Simulation summary

* zinc-blende CdSe (space group F-43m), +1.6% biaxial strain in the (110) plane: PBEsol volume per atom 28.5 A^3/atom [observed: unstrained CdSe (P63mc): volume = 28.05 Å³/atom (diffraction)]
* Ru$_{3}$Co$_{3}$CuNi (space group No. 25): PBEsol volume per atom 11.7 A^3/atom
* HfSH$_{2}$ (space group No. 160): TM volume per atom 10.7 A^3/atom
* Ga$_{2}$AlP$_{3}$ (space group No. 119), at 4.5 GPa: PBEsol volume per atom 19.3 A^3/atom